Simulation summary

## TlSrNpBr6 in P-31c
r2SCAN+U results
⟨V_Bader⟩(Tl): 35.0 Å³
⟨V_Bader⟩(Sr): 19.8 Å³
⟨V_Bader⟩(Np): 22.5 Å³
⟨V_Bader⟩(Br): 44.9 Å³

## Hf3Mn2Ga4 in C2/m
DFT-r2SCAN results
density of states at the Fermi level with spin-orbit coupling: 0.45 per eV per atom

## BaCuAl6 in P4/mmm
rSCAN results
V/N: 20.4 Å3/atom

## Zr3Mn2Cu in P4/mmm
DFT-r2SCAN results
abs(CQ) for Cu: 5.67 MHz
max. NQR freq. (Cu): 2.83 MHz

## chalcocyanite (CuSO4), temp. 600 K
DFT-r2SCAN results
50% quantile of the κL-weighted phonon frequency distribution for a 100 nm grain size: 68 cm^-1
90% quantile of the κL-weighted phonon frequency distribution for a 100 nm grain size: 314 cm^-1

## ScZr3C in Pm-3m
PET-OMAD-S (machine-learned potential) results
Voigt–Reuss–Hill shear modulus: 57.56 GPa
Young's modulus (Voigt–Reuss–Hill average): 147.6 GPa
elastic stiffness constant C11: 210.0 GPa
elastic stiffness constant C12: 64.54 GPa
elastic stiffness constant C44: 49.20 GPa
νH: 0.282

## dreyerite (BiVO4)
DFT-r2SCAN results
V/N: 14.3 Å3/atom
experiment: volume = 14.63 Å³/atom (diffraction)

## Sc8NiAu2 in C2/m
DFT-r2SCAN results
net magnetization: 0.10 T
spin polarization ratio at the Fermi level: 78 %

## SnTe3O8 in Ia-3, C on O's site, site 16c at 0.17 0.17 0.17, in the growth that favours it most
r2SCAN with HSE06 band edges results
remark: further charges may be stable
defect formation energy of the +4 charge state for EF at the valence band edge: -6.17 eV
defect formation energy of the +3 charge state for EF at the valence band edge: -3.28 eV
defect formation energy of the +2 charge state for EF at the valence band edge: -0.42 eV
defect formation energy of the +1 charge state for EF at the valence band edge: 2.92 eV
defect formation energy of the -1 charge state for EF at the valence band edge: 8.20 eV
defect formation energy of the -2 charge state for EF at the valence band edge: 10.86 eV

## CaAlCl5 in C2/c
r2SCAN+rVV10 shifted to the HSE06 gap results
direct absorption onset at α = 1 μm⁻¹: 6.58 eV
calculated absorption onset energy minus bandgap: 0.15 eV
direct absorption onset at α = 10 μm⁻¹: 7.17 eV
α at 589 nm (direct transitions only): 0.00 per μm
ideal solar conversion efficiency of a 0.5 micron thick PV cell without phonon-assisted absorption: 0.0 %

## BaLu2O4 in Pnma, Cl on O's site, site 4c at 0.29 0.25 0.85, in the growth that favours it most
r2SCAN with HSE06 band edges results
remark: further charges may be stable
defect formation energy of the 0 charge state for EF at the valence band edge: 3.42 eV

## ZnBeTe2 in I-42d
DFT-r2SCAN results
ΔEf: -0.51 eV per atom